DFT results

formula; symmetry; system; expt.; functional; remark; result
SrSn2P2; R-3m, no. 166; -; -; r2SCAN with spin-orbit coupling; -; "band gap by r2SCAN with spin-orbit coupling 0.03 eV; topological band gap by r2SCAN 0.00 eV"
BaRhSb2; Cmcm, no. 63; -; -; r2SCAN+rVV10; -; "density 7.44 g/cm³; energy above competing phases -10 meV/atom; cohesive energy 4.30 eV/atom; states at Fermi level 0.43 per eV per atom"
GeB5O7F3; Cc, no. 9; -; -; GGA-PBEsol; -; formation energy -2.4 eV per atom
SrAl2Si2; P-3m1, no. 164; -; -; GGA-PBEsol; without LO-TO splitting; highest zone-center phonon 370 cm⁻¹
zinc-blende aluminum arsenide; -; +3% [110] uniaxial strain, lateral dimensions fixed; unstrained AlAs (F-43m): smallest direct gap = 3.1 eV; GW (G0W0@PBE); -; theoretical smallest direct gap 2.337 eV
Bi4CuCoO8; P2/c, no. 13; -; -; r²SCAN; -; "density 8.64 g/cm³; energy above competing phases 41 meV/atom; cohesive energy 4.08 eV/atom"
V2Si2O7; C2/m, no. 12; -; -; GGA-PBE; -; "largest atomic moment 1.58 μB; magnetisation 0.39 T; size of the spin polarisation at Fermi level 100 %; lead of parallel spins over the best other order 7 meV per magnetic atom"
A-lanthanum oxide; -; +1% [11-20] uniaxial strain; -; GGA-PBEsol; -; "lowest optical phonon at the zone centre (negative if imaginary) 103.7 cm⁻¹; mean lattice thermal conductivity at 300 K 3.645 W/(m K); lattice thermal conductivity across the c axis at 300 K 3.685 W/(m K); lattice thermal conductivity along the c axis at 300 K 3.566 W/(m K); mean lattice thermal conductivity at 300 K with a single isotope of each element 3.646 W/(m K)"
Rb2(N3)Br; P4/mbm; -; -; r2SCAN+rVV10; -; "density 3.50 g/cm³; energy above competing phases -7 meV/atom; cohesive energy 3.75 eV/atom"
Sn4TeS3Se4; P3m1; sheet, 2 layers; -; revPBE+D3(BJ); -; cleavage energy 0.6 J/m²
Ca2Pd; Pnma, no. 62; -; -; r²SCAN; -; magnetic moment 0.0 μB per atom
NaLiNb2N4; R-3m, no. 166; -; -; r²SCAN; -; "density 5.06 g/cm³; energy above competing phases 22 meV/atom; cohesive energy 5.38 eV/atom"
AuAl; P213, no. 198; -; -; GGA-PBE; -; magnetic moment 0.0 μB per atom
rhombohedral bismuth telluride; -; -; volume = 33.95 Å³/atom (diffraction); optB86b-vdW; -; volume 35 Å³ per atom
potassium tantalate (KTaO3); Pm-3m, no. 221; -; highest zone-centre phonon = 546 cm⁻¹ (single crystal, 300 K, hyper-Raman scattering); GGA-PBEsol; without LO-TO splitting; highest zone-center phonon 533 cm⁻¹
CsAlSiO4; P31c, no. 159; gap: HSE06, wavelength: 589, thickness: 500; -; r²SCAN; -; theoretical Kane energy of the transition across the least direct gap 0.00 eV
rubidium hexafluorosilicate (Rb2SiF6); P-3m1, no. 164; -; -; r2SCAN+rVV10; -; magnetic moment 0.0 μB per atom
LiCaF3; Pm-3m, no. 221; -; -; GGA-PBEsol; -; formation energy -3.4 eV per atom
NaLi2AlH6; P-3, no. 147; -; -; r²SCAN; -; magnetic moment 0.0 μB per atom
Ti2CuSb3; P-4m2, no. 115; -; -; GGA-PBE; -; "shear modulus 51 GPa; Young's modulus 129 GPa"
rock-salt silver bromide; Fm-3m, no. 225; -; volume = 24.04 Å³/atom (diffraction); GGA-PBE; -; volume 25 Å³ per atom
LiBi2OsO6; R3, no. 146; -; -; HSE; -; magnetic moment 0.0 μB per atom
Pb2GeI2Cl4; I4/mmm; -; -; r2SCAN+rVV10; -; volume 28 Å³ per atom
Ba3PtSn; Pnma, no. 62; -; -; r²SCAN; -; magnetic moment 0.0 μB per atom